| compound | symmetry | system | method | remark | result | experiment |
|---|---|---|---|---|---|---|
| SrCoAuP (strontium cobalt gold phosphide) | P4/nmm | - | r2SCAN | - | volume 20 Å³ per atom | - |
| Co-In compound CoIn₈ | P6̄2m | - | r2SCAN | - | density 7.69 g/cm³; cohesive energy 2.62 eV/atom; states at Fermi level 0.39 per eV per atom | - |
| ReF₆ (rhenium fluoride) | Pnma | - | r²SCAN+rVV10 | - | sizes of spin moments (with spin-orbit coupling, Re) 0.39 μB; net spin moment (with spin-orbit coupling) 0.90 μB per formula unit | - |
| Ti-Mn-Ga compound Ti₂MnGa₂ | P4/mbm | - | r2SCAN | - | magnetisation 0.25 T; spin polarisation at Fermi level -38 % | - |
| Sr₂InRuO₆ (strontium indium ruthenium oxide) | Fm3̄m | - | r2SCAN | - | nearest neighbours (Ru–O) 1.93 Å; nearest neighbours (In–O) 2.10 Å; nearest neighbours (Sr–O) 2.86 Å | - |
| Li6CuB4O10 | P1 | - | r²SCAN+U | - | Curie Weiss temperature -0.23 K | - |
| GaHf₄S₈ (gallium hafnium sulfide) | F4̄3m | - | r2SCAN | - | states at the Fermi level per eV per atom of its element (Ga 4s) 0.19; states at the Fermi level per eV per atom of its element (Ga 4p) 0.11; states at the Fermi level per eV per atom of its element (Hf 5d) 0.99; states at the Fermi level per eV per atom of its element (S 3p) 0.087 | - |
| AgCd2AlSe4 | I-42m | - | MN15 | - | theoretical smallest direct gap 3.076 eV | - |
| NbVCl6 | P-31m | - | r²SCAN+U+rVV10 shifted to the HSE06 gap | - | refractive index at long wavelengths 2.08; electronic permittivity 4.32; refractive index at 589 nm 2.23; birefringence at long wavelengths 0.363; birefringence at 589 nm 0.637; onset of direct absorption at 1 per μm 2.36 eV | - |
| film of Ti₂N(110) on Ru(101̄0) | - | - | r²SCAN+rVV10 | - | work of separation 5.38 J/m²; shortest distance across 2.25 Å; contact potential -1.35 eV | - |
| Pd-Cu compound Pd₅Cu₃ | P4/mmm | - | MACE-MPA-0 (machine-learned potential) | - | formation energy -0.1 eV per atom | - |
| ordered YSe₀.₂S₀.₈ | C2/m | - | r2SCAN | - | resistivity times mean free path along worst axis 17.6 ×10⁻¹⁶ Ω m² | - |
| MgIn₂Te₂Se₂ | C2 | CB electrons | r²SCAN+SOC | - | highest power factor over relaxation time (with a coefficient of at least 100 microvolt per K, 300 K) 1.7 ×10¹⁰ W/(m K² s); highest power factor over relaxation time (with a coefficient of at least 100 microvolt per K, 600 K) 6.1 ×10¹⁰ W/(m K² s); highest power factor over relaxation time (with a coefficient of at least 100 microvolt per K, 900 K) 25 ×10¹⁰ W/(m K² s) | - |
| Sc3Cu4Si4 | Immm | - | r2SCAN | - | interband ε2 (0.5 eV) 55; interband ε2 (0.75 eV) 45; interband ε2 (1 eV) 38; interband ε2 (1.25 eV) 27; interband ε2 (1.5 eV) 17; interband ε2 (2 eV) 13 | - |
| HgNiF₆ (mercury nickel fluoride) | R3̄ | - | r²SCAN+U | - | hole mass (in the ab plane) 4.5 m_e; hole mass (along c) 7.5 m_e | - |
| ML WSe₂ on a Pt(111) electrode | - | - | r²SCAN+rVV10 | - | unrelaxed work of separation 0.931 J/m²; spacing 2.63 Å; work function of the contact 5.86 eV; change of vacuum level on adding the sheet -1.20 eV | - |
| MgZn₂CrN₄ (magnesium zinc chromium nitride) | Pmn2₁ | evaluated at temperature T = 600 K | r2SCAN | - | lattice thermal conductivity 11 W/(m K); isotopically pure lattice thermal conductivity 11 W/(m K); lattice thermal conductivity in 100 nm grains 5.7 W/(m K); lattice thermal diffusivity 3.3 mm²/s; isochoric heat capacity 3.27 MJ/(m³ K); heat capacity weighted anharmonic linewidth percent of frequency 2.7 | - |
| Sc4BiSbS2 | C2/c | - | vdW-DF3-opt2 | - | density of states within about 0.4 eV of the Fermi level 0.529 states/eV per atom; energy of mixing from Sc2SbS and Sc2BiS in the Pmmn structure 2.239 meV/atom | - |
| YPt₂Ge₂ (yttrium platinum germanide) | P4/nmm | (100) surface plane, YPt₂Ge₂-terminated, with YPt₂Ge₂ beneath | r2SCAN | - | work function 4.2 eV | - |
| Rh2O3(II)-type In₂O₃ | - | +1.5% strain applied along the [010] axis | r²SCAN+D4 | without LO-TO splitting | highest zone-center phonon 620 cm⁻¹ | unstrained In2O3 (cubic bixbyite, Ia-3): highest zone-centre phonon 636.2 cm⁻¹ (single crystal, 10 K, Raman spectroscopy) |
| amorphous Ge18Ga14Se68 | - | - | r²SCAN+rVV10 | a learned potential made the glass; its conductivities tend to be high | Cahill-Pohl minimum thermal conductivity at 300 K 0.28 W/(m K); Cahill-Pohl minimum thermal conductivity at high temperature 0.28 W/(m K); longitudinal speed of sound 2.30 km/s; transverse speed of sound 1.26 km/s | - |
| Ca-Pd-Ag compound Ca₅PdAg₄ | P4/mmm | (101) surface plane, t_film = 14.1 Å | HISS | - | work function 3.2 eV | - |
| Sr-Ag-Ga compound SrAgGa | Imm2 | - | HSEsol | - | theoretical band gap 0.0 eV | - |
| Cr-Co compound CrCo₃ | Pmmn | - | r²SCAN+SOC | - | spin magnetisation 0.42 T | - |
| Y₆TeO₁₂ | R3̄ | temperature: 300 | r2SCAN | - | lattice thermal conductivity along c at 300 K by the Boltzmann equation in r2SCAN 7.61 W/(m K) | - |
| 8H-SiC | P63mc | -3% uniaxial strain along [1-100] | GFN1-xTB (tight binding) | - | volume 11 Å³ per atom | unstrained SiC (8-layer polytype, P63mc): volume 10.34 Å³/atom (diffraction) |
| Cs₂TlBaBr₆ (cesium thallium barium bromide) | P2₁/c | - | r²SCAN+rVV10 | - | nearest neighbours (Tl–Br) 2.95 Å; nearest neighbours (Ba–Br) 3.15 Å; nearest neighbours (Cs–Br) 3.59 Å | - |
| TlCu3In6SiTe13 | P1 | - | r²SCAN+rVV10 | - | theoretical band gap 0.8 eV | - |
| NiF₃ (nickel fluoride) | C2/m | - | r²SCAN+U+rVV10 | - | exfoliation energy 15.0 meV/Å²; exfoliation energy 40 meV/atom; layer ionisation energy 9.78 eV; layer electron affinity 8.43 eV; layer thickness between outermost nuclei 2.02 Å | - |
| Mg2Cd2TeSe3 | C2 | - | r²SCAN+rVV10 | - | magnetic moment 0.0 μB per atom | - |
| YScIn2N4 | P21/m | (010) surface, 6.6 Å film | r2SCAN | - | theoretical smallest direct gap 0.498 eV | - |
| Ti3Ag | Pm-3n | - | r2SCAN | - | states at the Fermi level 1.05 per eV per atom | - |